Compound	Symmetry	System	Theory	Result	observed
Cl4Cs2I2Pd	I4/mmm, No. 139	-	HSE06 with spin–orbit coupling	900 K intrinsic carrier concentration 5.5e+16 per cm³	-
(11-1) beryllium diphosphide surface	C2/c, No. 15	Be3P3 termination above BeP5, from the bulk band edges	r2SCAN	surface ionization potential 5.1 eV	-
MnP-type zirconium monotelluride	-	-	r2SCAN	average volume per atom 25 Å³ per atom	volume 24.20 Å³/atom (293 K, diffraction)
IrSnV	F-43m, No. 216	-	r2SCAN	non-SOC r2SCAN band gap 0.55 eV	-
magnesium iodide	R-3m, No. 166	atomically thin sheet, 1 monolayer	HSE06+D3	cleavage energy Ecl 0.1 J m-2	-
Al3Mg3N5	R3m, No. 160	-	HSE06	calculated minimum direct band gap 3.37 eV	-
GeO6SeSr	P312, No. 149	-	r2SCAN	distance to the convex hull 112 meV/atom; crystal binding energy relative to isolated atoms 4.54 eV per atom; crystallographic density Dx 4.91 g/cm³	-
F11I2Sb2	C2, No. 5	-	r2SCAN+rVV10	I quadrupolar coupling constant CQ (absolute value) 1853 MHz; highest zero-field quadrupole resonance frequency of the I nuclei 494 MHz	-
Ba2CdF2Se2	P-4m2, No. 115	-	PBEsol	minimum optical phonon frequency ω_min at the Γ point (imaginary modes negative) 60.90 cm-1; average electronic part of the relative permittivity 5.068; onset of the high-absorption region (α ≥ 10/μm) 3.081 eV; reflectance R at λ = 589 nm 20.63 %; index of refraction at 589 nm 2.660; 589 nm extinction coefficient 0.096	-
AgGeInSe4	I-4, No. 82	n-type conduction	HSE06 with spin–orbit coupling	thermoelectric power (TEP) at 900 K with doping of 1e+18 per cubic centimetre -409 uV/K; thermoelectric power (TEP) at 900 K with doping of 1e+19 per cubic centimetre -220 uV/K; thermoelectric power (TEP) at 900 K with doping of 1e+20 per cubic centimetre -84 uV/K	-
MoIr3/ZnO(10-10) contact	-	-	r2SCAN	γ_int 2.21 J m-2	-
bismuth octaborate	P-1, No. 2	-	HSE06	ε∞ 2.85; refractive index (RI) 1.69; linear birefringence 0.151; below-bandgap Fresnel reflectance 0.065; electronic polarizability αe 27.3 Å³ per formula unit	-